Simulation summary

Crystal  Space group  System  measured  Theory  Result
YBiSe3  P21/m  at 600 K  -  r2SCAN+rVV10  100 × F_cubic/F_harmonic at classical thermal displacements 28; percent 4-phonon contribution to τ⁻¹ of heat-carrying phonons 16; percentage contribution of tunneling to thermal conductivity 19
CCl4  C2/c, #15  pressurized to 8 GPa  -  HSE06+D3  computed lowest direct band-gap energy E_dir 5.807 eV
Ag2BaS2  P-3m1, #164  -  volume 23.97 Å³/atom (diffraction)  r2SCAN meta-GGA  cell volume per atom 24.1 A^3/atom
Ti12In3Al  P4/mmm  -  -  r2SCAN meta-GGA  shear elastic modulus 35.2 GPa; Young's modulus 94.4 GPa; ν 0.34; ρ 5.37 g/cm³; bulk modulus B 97.7 GPa; universal anisotropy factor AU 12